r2SCAN+U run on NiMn3Ge4O16 (Immm) finished: volume = 9 Å³/atom
SevenNet-l3i5 (machine-learned potential) run on Co4Ni4N (I4/mmm), uniaxial [001] strain of +1.2% finished: volume = 10 Å³/atom
hybrid DFT (HSE06) run on Cu3NiTe4 (P-43m) finished: volume = 24 Å³/atom
hybrid DFT (HSE06) run on NaCuC2 (P4/mmm) finished: volume = 18 Å³/atom
DFT (r2SCAN) run on Hf2Ru5B2As (P4/mbm) finished: volume = 13 Å³/atom
DFT (PBEsol) run on CdSbAs (R3m) finished: volume = 24 Å³/atom
HISS run on YLuCo4Ge4 (Cmmm) finished: volume = 15 Å³/atom
DFT (r2SCAN) run on MgPtMoO6 (I41/amd) finished: volume = 12 Å³/atom
DFT (r2SCAN) run on Cu3AsS3Se (I-42m), disordered solid solution finished: volume = 19 Å³/atom
DFT (r2SCAN) run on HfZrAu4 (P4/mmm) finished: volume = 19 Å³/atom
DFT (r2SCAN) run on Sc3Ni2Cu (P-3m1), ε_biax = -2.4% in the (0001) plane finished: volume = 16 Å³/atom
hybrid DFT (HSE06) run on K2AlO2F (P-3m1) finished: volume = 13 Å³/atom
DFT (r2SCAN) run on NbRhPtCu (I-4m2) finished: volume = 14 Å³/atom
DFT (r2SCAN) run on ThRuHg (Cmcm) finished: volume = 23 Å³/atom
hybrid DFT (HSE06) run on Co2GaGe (Fm-3m), +4.5% biaxial strain in the (001) plane finished: volume = 13 Å³/atom
DFT (r2SCAN) run on Bi(TeO3)F (P21/m) finished: volume = 19 Å³/atom
DFT (r2SCAN) run on Fe5Co4Al (P4/nmm) finished: volume = 11 Å³/atom
r2SCAN+rVV10 run on Y2HgI6 (P-31m) finished: volume = 48 Å³/atom
DFT (PBEsol) run on Ir2Rh4Al3Ga3 (Pmmm), superlattice period 1 + 1 finished: volume = 13 Å³/atom
r2SCAN+rVV10 run on TlBiCu2Cl6 (R-3) finished: volume = 28 Å³/atom
PET-OMat-S (machine-learned potential) run on Ba2MnZn2As2O2 (I4/mmm), -1% biaxial strain in the (001) plane finished: volume = 20 Å³/atom
r2SCAN+rVV10 run on LiSrInAs2 (C2/m) finished: volume = 26 Å³/atom
r2SCAN-L run on K4Ta3NbO12 (Im-3m), ε_biax = +2% in the (111) plane finished: volume = 13 Å³/atom
DFT (r2SCAN) run on monoclinic strontium aluminate finished: volume = 14 Å³/atom; vs observed: volume 13.71 Å³/atom (diffraction)